DFT results

* scheelite-type YVO4(101) slab (space group I41/a, no. 88), slab thickness = 4.6 Å: HSE theoretical minimum direct band gap 5.302 eV; vs measured: bulk YVO4 (zircon, I41/amd): band gap = 3.8 eV (single crystal, optical absorption and reflectance)